Simulation summary

DFT-PBEsol run on HfSc3N4 in Pm-3m, #221 finished: transverse speed of sound in a polycrystal = 5.176 km/s, elastic Debye temperature = 760.9 K
DFT-r2SCAN run on CsFe4As3P in Amm2, #38 finished: formation energy = -0.2 eV/atom
r2SCAN+rVV10 run on MgMnSe2 in I-42d, #122 finished: largest altermagnetic splitting = 0.06 eV, lead of the best altermagnetic order over the best other = 16.5 meV per magnetic atom
SevenNet-l3i5+D3(BJ) (machine-learned potential) run on tin(IV) oxide, two-dimensional crystal, two layers, parallel, O over a deeper O finished: binding energy of the two layers = 0.292 J/m²
DFT-PBEsol run on CsCl-type ScPt finished: density = 11.52 g/cm³, mean distance to the nearest neighbour = 2.822 Å, lattice constant a = 3.259 Å, mean distance from the Pt site to its 8 nearest neighbours = 2.822 Å; vs measured: a = 3.268 Å
HSEsol run on hafnium(IV) oxide(100) surface in Pca21, #29, 5.2 Å film (remark: doubtful: the cells may differ in a second way, such as a distortion that only some of them made, so their differences needn't come from the stated change) finished: computed smallest direct gap = 5.572 eV; vs measured: bulk HfO2 (phase not stated): smallest direct gap 5.9 eV
SCAN run on AgAl in P2/m, #10 finished: density of states within about 0.2 eV of the Fermi level = 0.318 states/eV per atom
DFT-PBEsol run on strontium zirconium trioxide in P4mm, #99, on the lattice of SrTiO3 finished: lowest optical phonon at the zone centre (negative if imaginary) = -130.1 cm⁻¹, mean electronic relative permittivity = 4.664, long-wavelength refractive index (mean over directions) = 2.160, birefringence (extraordinary less ordinary index) = -0.021
DFT-PBE run on osmium(IV) sulfide in Pnnm, #58 finished: density = 8.92 g/cm³, energy above competing phases = 22 meV/atom, cohesive energy = 5.19 eV/atom; vs measured: OsS2 (Pa-3): cohesive energy 5.11 eV per atom (heats of formation); OsS2 (cubic, Pa-3): density 9.47 g/cm³
DFT-HSE06 run on Sr2AgO3 in Immm finished: volume = 16 Å³/atom
r2SCAN+rVV10 run on Ge3As2Te6 in R-3m finished: mean electron effective mass = 0.12 m_e
r2SCAN+U run on AlMoO4 in Cmmm finished: lead of parallel spins over the best other order = -46 meV per magnetic atom